DFT results

r2SCAN+rVV10 run on Y6CrSb2 [P-62m] finished: atomic volume = 28.1 Å³ per atom
RPBE run on mercury(I) chloride [I4/mmm] (remark: it relaxed far from the starting structure) finished: atomic volume = 45.0 Å³ per atom; vs experimental value: volume 27.35 Å³/atom (diffraction)
r2SCAN run on HfTaN3 [Pba2] finished: atomic volume = 12.1 Å³ per atom
HSE06 run on Ba2SrZn3O6 [C2] finished: atomic volume = 16.3 Å³ per atom
r2SCAN run on VSn [P6/mmm] finished: atomic volume = 19.7 Å³ per atom
r2SCAN run on Mn2CoZnN [P4/mmm] finished: atomic volume = 11.7 Å³ per atom
r2SCAN+rVV10 run on Tl2H2S [C2/m] finished: atomic volume = 26.5 Å³ per atom
r2SCAN run on Y3Ni2B6 [Immm] finished: atomic volume = 11.8 Å³ per atom
r2SCAN run on silver niobate [Pm-3m] finished: atomic volume = 12.4 Å³ per atom; vs experimental value: AgNbO3 (Pbcm): volume 12.15 Å³/atom (292 K, diffraction)
r2SCAN+U run on Mn2WO5 [P-1] finished: atomic volume = 13.1 Å³ per atom
PBEsol+U run on BaPdO3 [P6_3/mmc] finished: atomic volume = 14.5 Å³ per atom
r2SCAN+rVV10 run on Ba6Te3SeI2 [C2/m] finished: atomic volume = 41.2 Å³ per atom
r2SCAN+rVV10 run on LiPaBr4 [C2/m] finished: atomic volume = 29.6 Å³ per atom
r2SCAN+U run on Sr2NbWO6 [Fm-3m] finished: atomic volume = 13.2 Å³ per atom
r2SCAN run on Ga4AlN4As [R3m] finished: atomic volume = 13.1 Å³ per atom
r2SCAN run on Sc3ZrGa12 [P4/mmm] finished: atomic volume = 16.9 Å³ per atom
r2SCAN run on Zn17CoW18N36 [P-3m1] finished: atomic volume = 9.8 Å³ per atom
r2SCAN+D3(BJ)+SOC run on Na2UF8 [I4/mmm], +3.6% equibiaxial strain in (001) finished: atomic volume = 14.8 Å³ per atom
r2SCAN run on NaAcAlNbO6 [R3] finished: atomic volume = 11.8 Å³ per atom
r2SCAN+rVV10 run on ZrPbPtS6 [P3m1] finished: atomic volume = 21.8 Å³ per atom
r2SCAN run on TaRu3 [P-6m2] finished: atomic volume = 14.7 Å³ per atom
r2SCAN+rVV10 run on Na2PHS4 [Pmn2_1] finished: atomic volume = 22.8 Å³ per atom
GAM run on MoSe3 [Im-3] finished: atomic volume = 23.2 Å³ per atom
r2SCAN+rVV10 run on CaTiN2 [Pmmn] finished: atomic volume = 13.2 Å³ per atom; vs experimental value: volume 13.41 Å³/atom (293 K, diffraction)
rVV10 run on Fe2Ga2S5 [P-3m1] (remark: not the ground state) finished: atomic volume = 19.3 Å³ per atom
r2SCAN+rVV10 run on HoOCl [R-3m] finished: atomic volume = 18.8 Å³ per atom; vs experimental value: HoOCl (P4/nmm): volume 16.68 Å³/atom (diffraction)
r2SCAN run on LiZrCu4 [F-43m] finished: atomic volume = 13.8 Å³ per atom
MACE-MPA-0 (machine-learned potential) run on Ag2Te3 [Fdd2] finished: atomic volume = 32.0 Å³ per atom
SevenNet-0 (machine-learned potential) run on NiAuIn [Imma] (remark: doubtful: it relaxed to a cell whose proportions differ from the given one's by over 8%) finished: atomic volume = 18.4 Å³ per atom
PET-MAD-S 1.6 (machine-learned potential) run on Sr2CdGeN [P21/m], -1% biaxial strain in the (001) plane finished: atomic volume = 24.7 Å³ per atom
SOGGA run on ScAl3N4 [Amm2], -2.4% uniaxial strain parallel to [010] finished: atomic volume = 11.3 Å³ per atom
r2SCAN run on Ca2GaGe [P2_1/m] finished: atomic volume = 25.4 Å³ per atom